| Compound | Space group | System | Theory | Remark | Result | observed |
|---|---|---|---|---|---|---|
| melt-quenched amorphous Ge38As15S47 (at.%) | - | - | a learned potential | - | density 3.508 g/cm^3; total atom concentration 39.187 atoms/nm³; average CN 2.870 | - |
| Ca2Mg5Zn4 | Immm | - | DFT (r2SCAN) | - | real part of the relative permittivity at 633 nm -21; ε″(633 nm) 16 | - |
| Al2GaPdRh2Hf3 | Amm2 | - | DFT (r2SCAN) | - | ħω_p (intraband, unscreened) 3.24 eV; lowest of the three principal unscreened plasma energies 1.74 eV; lowest plasmon excitation energy 17.15 eV; opaque-surface solar absorptance α_sol 45 %; VLT (10 nm film) 19 %; width of the energy range where the principal components of Re ε differ in sign 0.30 eV | - |
| CsErCdTe3 | Cmcm | Cs on Cd's site, in the growth that favours it most | r²SCAN+rVV10 with HSE06 band edges | - | defect formation energy of the +1 charge state for E_F at the valence band edge 2.33 eV; defect formation energy of the 0 charge state for E_F at the valence band edge 2.75 eV | - |
| Pd-Pt-Cu compound Pd2Pt4Cu3 | P3m1 | - | DFT (r2SCAN) | - | ħω_p (intraband, unscreened) 6.76 eV; lowest of the three principal unscreened plasma energies 4.11 eV; −ε′/ε″ (633 nm) 0.79; opaque-surface solar absorptance α_sol 26 %; VLT (10 nm film) 25 %; width of the energy range where the principal components of Re ε differ in sign 0.00 eV | - |
| Hf-Rh-Pt compound HfRhPt2 | P4/mmm | - | DFT (r2SCAN) | - | formation energy from the elements -1.08 eV atom⁻¹ | - |
| LaScO3/LaSc0.25Ga0.75O3 on LaSc0.25Ga0.75O3(001) | - | - | a dielectric-dependent hybrid+SOC | - | valence band offset (first layer relative to the second layer) 0.066 eV; computed E_g(first layer) 6.212 eV; computed E_g(second layer) 6.467 eV | - |
| SrRbH2F | P4/mmm | in the unit cell of RbCaH2F | DFT (PBEsol) | - | softest optical mode frequency at q = 0 (negative if unstable) -266.9 cm^-1 | - |
| ordered LuTe0.5S0.5 | R3m | - | optB88-vdW | - | cell volume per atom 23.2 Å3/atom | - |
| copper(I) oxide | Pn-3m | at 8 GPa | hybrid DFT (HSE06) | - | cell volume per atom 12.3 Å3/atom | Cu2O (Pn-3m) at ambient pressure: volume 12.97 Å³/atom (diffraction) |
| strontium manganese nitride (Sr6MnN5) | P63/mcm | - | r²SCAN shifted to the HSE06 gap | - | index of refraction at 589 nm for light polarized perpendicular to the c-axis 2.67; c-axis refractive index at 589 nm 3.19 | - |
| melt-quenched amorphous Se80Ge20 | - | - | r²SCAN+rVV10 | a learned potential made the glass | density 4.139 g/cm^3; Young's modulus of elasticity 12.456 GPa; mean coordination number (MCN) 2.400; bond length (mean) 2.374 Å; energy of formation from the elements -0.095 eV atom⁻¹ | - |
| α-zinc metaphosphate | C2/c | electrons | r²SCAN+SOC | - | thermopower at 600 K for a doping level of 1e+18 cm⁻³ -487 uV/K; thermopower at 600 K for a doping level of 1e+19 cm⁻³ -292 uV/K; thermopower at 600 K for a doping level of 1e+20 cm⁻³ -119 uV/K | - |
| Ge/Si0.5Ge0.40625Sn0.09375 on Ge(001) | - | - | HSE06+SOC | - | valence band offset (first layer relative to the second layer) 0.255 eV; computed E_g(first layer) 0.716 eV; computed E_g(second layer) 0.768 eV | - |
| strontium lanthanum ruthenium oxide (Sr2LaRuO6) | P21/c | - | DFT (r2SCAN) | - | absolute value of the nuclear quadrupole coupling constant of lanthanum 17.2 MHz; highest NQR transition frequency for La 3.64 MHz; electric field gradient V_zz at Ru 1.01 ×10²¹ V/m²; quadrupole asymmetry parameter for ruthenium 0.68; absolute value of the nuclear quadrupole coupling constant of ruthenium 11.3 MHz; highest NQR transition frequency for Ru 3.15 MHz | - |
| YAl7N8 | Cm | C on N's site, site 2a at 0.7 0 0.01 | r²SCAN with HSE06 band edges | further charges may be stable | (3+/+) level relative to the valence band maximum 0.30 eV; (3+/+) level's depth below the conduction band minimum 4.23 eV; (+/0) level relative to the valence band maximum 0.92 eV; (+/0) level's depth below the conduction band minimum 3.61 eV; (0/−) level relative to the valence band maximum 1.38 eV; (0/−) level's depth below the conduction band minimum 3.15 eV | - |
| Ni5(SeO3)4Br2 | P-1 | - | r²SCAN+U | - | root-mean-square displacement of Ni along one axis at 298 K 0.089 Å; root-mean-square displacement of Se along one axis at 298 K 0.082 Å; root-mean-square displacement of Br along one axis at 298 K 0.128 Å; root-mean-square displacement of O along one axis at 298 K 0.098 Å | - |
| YScCTe | P-3m1 | - | DFT (r2SCAN) | - | λ at the reflectance dip 440 nm; reflectance at the dip 30 % | - |
| Y-Co-Ag compound Y5Co2Ag2 | P-1 | - | DFT (r2SCAN) | - | mean Bader atomic volume of yttrium 18.0 Å3; mean Bader atomic volume of cobalt 27.0 Å3; mean Bader atomic volume of silver 33.9 Å3 | - |
| rubidium magnesium iodide | Pnma | - | r²SCAN+rVV10 | - | E_above_hull 0.0 meV atom⁻¹; atomisation energy per atom 2.83 eV atom⁻¹; density 4.40 g/cm^3; spin-orbit-corrected formation energy per atom -1.417 eV atom⁻¹ | - |
| Hf3Zr3PtBi2 | P-62m | - | DFT (r2SCAN) | - | real part of the relative permittivity at 633 nm 0.74; ε″(633 nm) 22 | - |
| Pr-Mg-Ni compound PrMg2Ni9 | R-3m | - | DFT (r2SCAN) | - | stiffness matrix element C11 229 GPa; stiffness matrix element C12 106 GPa; stiffness matrix element C13 86.6 GPa; stiffness matrix element C33 268 GPa; stiffness matrix element C44 66.6 GPa; stiffness matrix element C14 10.6 GPa | - |
| La-Sn compound La3Sn7 | Cmmm | - | DFT (r2SCAN) | - | resistivity–mean free path product along the worst axis 31.5 ×10⁻¹⁶ Ω m² | - |
| β-Ga2O3 | C2/m | N on O's site next to Ti on Ga's site | DFT (r2SCAN) | N_O–Ti_Ga(+4) may not be converged | (4+/2+) level relative to the valence band maximum -0.45 eV | - |
| rubidium sodium titanium fluoride (Rb2NaTiF6) | Immm | - | r²SCAN+U shifted to the HSE06 gap | - | direct-transition absorption onset at α = 1 × 10⁴ cm⁻¹ 8.00 eV; computed blueshift of the absorption onset from the bandgap 4.75 eV; direct-transition absorption onset at α = 10 × 10⁴ cm⁻¹ 8.21 eV; optical absorption coefficient for vertical transitions at a wavelength of 589 nm 0.00 per μm; ideal PCE at 0.5 μm absorber thickness (direct transitions only) 0.2 % | - |
| MoNb5CN5 | P3m1 | - | DFT (r2SCAN) | - | cell volume per atom 10.8 Å3/atom | - |
| Bi2ErO4I | P4/mmm | electrons | hybrid DFT (HSE06) | - | thermopower at 600 K for a doping level of 1e+18 cm⁻³ -404 uV/K; thermopower at 600 K for a doping level of 1e+19 cm⁻³ -214 uV/K; thermopower at 600 K for a doping level of 1e+20 cm⁻³ -72 uV/K | - |
| Sr-Ag-Sn compound SrAg4Sn | F-43m | - | DFT (r2SCAN) | - | electric field gradient V_zz at Sr 0.00 ×10²¹ V/m²; electric field gradient V_zz at Ag -9.96 ×10²¹ V/m²; quadrupole asymmetry parameter for silver 0.00; electric field gradient V_zz at Sn 0.00 ×10²¹ V/m² | - |
| Sc5Sn2Sb2 | Cmce | - | DFT (r2SCAN) | - | nearest-neighbour Sc–Sn distance 2.92 Å; nearest-neighbour Sc–Sb distance 2.94 Å | - |
| Sn-Cu-In compound Sn2CuIn | P4/mmm | - | MACE-MPA-0 (machine-learned potential) | - | softest optical mode frequency at q = 0 (negative if unstable) -62.70 cm^-1 | - |
| K2CdGeS4 | I-4 | - | DD-RSH-CAM | - | computed band-gap energy 4.25 eV | - |
| ruthenium bismuth oxide (RuBi2O6) | C2/m | - | mTASK | - | N(E) within ~0.4 eV of E_F 0.238 states/eV per atom | - |